Computed values

At the hybrid DFT (HSE06) level, the complex formed by a substitutional Zr impurity at the Al site and a substitutional Mg impurity at the Al site in wurtzite AlN (P6₃mc, No. 186) shows a defect magnetic moment μ in the q = +1 state of 1 μB, a defect magnetic moment μ in the q = 0 state of 0 μB and a defect magnetic moment μ in the q = -1 state of 1 μB.
According to DFT (r2SCAN), KLa₂TaO₆ (C2/m, No. 12) (evaluated at temperature T = 300 K) has a frequency at which the normalised accumulated lattice thermal conductivity for 100 nm crystallites reaches 50% of 59 1/cm and a frequency at which the normalised accumulated lattice thermal conductivity for 100 nm crystallites reaches 90% of 209 1/cm.
According to r2SCAN+rVV10, La3CoBi (Cmmm) has an average partial charge on lanthanum by Bader partitioning of 1.01 e, an average partial charge on cobalt by Bader partitioning of -1.38 e and an average partial charge on bismuth by Bader partitioning of -1.65 e.
According to hybrid DFT (HSE06), Hf₂ZrAgN (P4/mmm, No. 123) has a ΔHf of -0.8 eV/atom.
According to DFT (r2SCAN), LiDy₂CuO₂Se₂ (P-4m2, No. 115) has an energy separation between the two highest valence bands of 0.00 eV.
According to DFT (r2SCAN), Ni₃Fe (I4/mmm, No. 139) has an average volume per atom of 11 Å3/atom. In the lab, Ni3Fe (Pm-3m) shows a volume of 11.14 Å³/atom (diffraction).
According to r2SCAN+U, cubic Cu₂O(SeO₃) has a mean Bader basin volume V_Bader of Cu of 10.9 Å³, a mean Bader basin volume V_Bader of Se of 15.2 Å³ and a mean Bader basin volume V_Bader of O of 13.0 Å³.
According to hybrid DFT (HSE06), the F 1s photoelectron line of CuNbO₃F (P-1, No. 2) has a core-level binding energy referenced to the VBM of 680.57 eV.
At the DFT-PBEsol level, SrCu2SiS3Se (P1) shows a lowest zone-centre optic mode frequency (negative when imaginary) of 35.41 1/cm, a direction-averaged optical dielectric constant of 7.076 and a mean long-wavelength refractive index of 2.660.
According to DFT (r2SCAN), NaNCO (R-3, No. 148) (P = 4 GPa) has an average volume per atom of 15 Å3/atom.
At the DFT (r2SCAN) level, YPdGa₂ (Cmcm, No. 63) shows an ωp of 4.44 eV, an rms band velocity at the Fermi level of 6.13 ×10⁵ m/s, a product of resistivity and mean free path of 15.9 ×10⁻¹⁶ Ω m², an ωp,min of 4.31 eV, a plasma frequency along the direction where it is highest of 4.62 eV and a best-axis ρλ of 13.8 ×10⁻¹⁶ Ω m².
At the DFT (r2SCAN) level, YAg₆Si₂ (P4/mmm, No. 123) shows a hyperbolic window width of 0.00 eV and an average imaginary part of the interband relative permittivity (800–2500 nm) of 38.